Simulation summary

At the r2SCAN level, tetragonal Pt3DyB in P4mm, tetragonal shows an unscreened free-electron (Drude) plasma energy of 4.24 eV, a smallest eigenvalue of the unscreened plasma frequency tensor of 4.08 eV, an energy of the lowest-lying plasmon of 8.54 eV, a solar absorptance at zero transmittance of 41 %, a VLT (10 nm film) of 15 % and a hyperbolic spectral bandwidth Δ(ħω) of 0.00 eV.
At the r2SCAN level, orthorhombic Ag5IrLa6 in Cmmm, orthorhombic shows a shortest La–Ir distance of 3.07 Å and a shortest La–Ag distance of 3.16 Å.
According to r2SCAN, orthorhombic In5TaTi6 in Cmmm, orthorhombic has a ΔH_f of -0.20 eV atom⁻¹.
According to MACE-MPA-0+D3(BJ) (machine-learned potential), SrCaTi2N4 in P4mm (remark: without LO-TO splitting) has a highest optical phonon frequency at Γ of 736 1/cm.
According to r2SCAN, orthorhombic Au6Ag6Ca in Immm, orthorhombic has a Ca 3d projected DOS at the Fermi level (states/eV per Ca atom) of 0.30, an Ag 4d projected DOS at the Fermi level (states/eV per Ag atom) of 0.039 and an Au 5d projected DOS at the Fermi level (states/eV per Au atom) of 0.074.
At the HSE06 level, a Nb–Al defect pair (Nb_Ti–Al_Ti) in anatase TiO2 in I41/amd, tetragonal shows a total magnetisation (charge state +1) of 1 μB and a total magnetisation (charge state 0) of 0 μB.
At the r2SCAN with HSE06 band edges level, Co on the Sr site (Co_Sr) in cubic perovskite SrSiO3 (remark: further charges may be stable) shows an emission bandwidth at 300 K for electron capture by a center of charge +1 of 0.87 eV.
According to MS1, chalcopyrite SnZnAs2 has a cell volume per atom of 25.4 A^3/atom. Experimentally, it has a volume of 25.04 Å³/atom (diffraction).
According to r2SCAN, PtInGa in P-62m has a calculated energy band gap of 0.00 eV.
At the r2SCAN level, monoclinic Au3Pd2Ti in P21/m, monoclinic shows a ΔH_f of -0.37 eV atom⁻¹.
According to r2SCAN+rVV10 with HSE06 band edges, Fm-3m SrO(100) on R-3 SbI3(10-11) has a VBO (film − the substrate) of 0.686 eV and a CBO (film − the substrate) of 3.27 eV.
According to r2SCAN, orthorhombic Au6ZrHf in Pmm2, orthorhombic has an absorptive part ε_2 of the interband dielectric function averaged from 800 to 2500 nm of 28.
At the PBEsol+SOC level, N on the O site (N_O) in monoclinic UCs2O2Cl4 in C2/m, monoclinic (25% N doping) shows a total spin moment per cell of 0.974 μB, a largest single-site spin moment (m_max) of 0.561 μB and a maximum absolute m_orb over all atomic sites of 0.216 μB.
At the DD-r2SCANH level, monoclinic GeIBr2 in C2/m, monoclinic (under 2 GPa) shows a calculated min. direct gap of 4.034 eV.
According to HSE06, monoclinic GdTlNa2I6 in C2, monoclinic has a calculated energy band gap of 3.75 eV.
According to HSE06, cubic Sc3Si in Pm-3m, cubic (lattice parameters set to Sc3Ga values) has a calculated energy band gap of 0.00 eV.
According to r2SCAN, Re2GaC in R3m has a lowest ω_opt(Γ) (< 0 if imaginary) of -55.68 1/cm.
At the HSE06 with spin–orbit coupling level, p-type conduction in monoclinic MgCa5Se6 in C2/m, monoclinic shows a maximum power factor per unit relaxation time (PF/τ) at 300 K of 5.6 ×10¹⁰ W/(m K² s), a maximum power factor per unit relaxation time (PF/τ) at 600 K of 15 ×10¹⁰ W/(m K² s) and a maximum power factor per unit relaxation time (PF/τ) at 900 K of 27 ×10¹⁰ W/(m K² s).
At the HSE06 level, triclinic RhMgLa2O6 in P-1, triclinic shows a calculated energy band gap of 1.25 eV.
According to r2SCAN, NbNi15Si4 in P4/mmm has a main component V_zz of the EFG tensor at Nb of 2.64 ×10²¹ V/m², an EFG asymmetry (Nb) of 0.00, a size of the Nb NMR quadrupolar coupling C_Q of 20.4 MHz and a highest Nb NQR frequency of 3.41 MHz.
According to r2SCAN, Hf3ZrGe4Sb4 in I4mm has a cell volume per atom of 20.8 A^3/atom.
At the DD-r2SCANH with spin-orbit coupling level, orthorhombic SnSrO3 in Pnma, orthorhombic shows a calculated energy band gap of 4.85 eV. As measured, SnSrO3 (Pnma) has a band gap of 4.1 eV.
According to r2SCAN+rVV10 with HSE06 band edges, O on the I site (O_I) in trigonal Nb3TeI7 in P3m1, trigonal (crystallographic site 3d, (x, y, z) = (0.83, 0.17, 0.74)) has an ε(+/0) − E_v of 0.41 eV, an E_c − ε(+/0) of 0.76 eV, an ε(0/-) − E_v of 1.00 eV and an E_c − ε(0/-) of 0.17 eV.
According to r2SCAN+rVV10, monoclinic RhTlO2 in P21/m, monoclinic has a shortest Rh–O distance of 2.04 Å and a shortest Tl–O distance of 2.48 Å.
According to r2SCAN, the YAu/zinc selenide (001) interface has an interface energy E_int of -0.99 J/m^2.
At the r2SCAN level, hexagonal Zr4C2BiP in P-6m2, hexagonal shows a main component V_zz of the EFG tensor at C of 0.21 ×10²¹ V/m², an EFG asymmetry (C) of 0.00, a main component V_zz of the EFG tensor at Bi of -61.8 ×10²¹ V/m², an EFG asymmetry (Bi) of 0.00, a size of the Bi NMR quadrupolar coupling C_Q of 630 MHz and a highest Bi NQR frequency of 105 MHz.
At the r2SCAN level, orthorhombic V2TaB in Cmcm, orthorhombic shows a Fermi-level density of states of 0.68 per eV per atom.
According to PBEsol, monoclinic Zn2Mg2S3Se in Pm, monoclinic (-1.6% axial strain in the [010] direction) has a lowest ω_opt(Γ) (< 0 if imaginary) of 61.36 1/cm, a relative permittivity ε_r (electronic contribution, averaged over directions) of 5.259 and a directionally averaged long-wavelength refractive index of 2.293.
At the r2SCAN level, tetragonal AgPd2Sc3 in P4/mmm, tetragonal shows a calculated energy band gap of 0.00 eV.
At the r2SCAN level, monoclinic SnMgCa in P21/m, monoclinic shows an electron effective mass m* of 0.22 m₀.
According to r2SCAN, K2Au in I4/mcm has a real permittivity ε′ at 633 nm of 0.94 and an Im(ε) at 633 nm of 2.1.
According to r2SCAN+rVV10, copper(001) on a titanium carbide (001) (rock salt type) substrate has an interfacial work of separation of 2.54 J/m^2, an effective work of adhesion min(W_sep, 2γ_metal) of 2.54 J/m^2, a contact angle of 75.1 deg and an interfacial distance of 2.03 Å. Experiment gives Cu on TiC a work of adhesion of 0.886 J/m² (ceramic, 1403 K, liquid Cu, after 180 min, literature surface tension, sessile drop contact angle).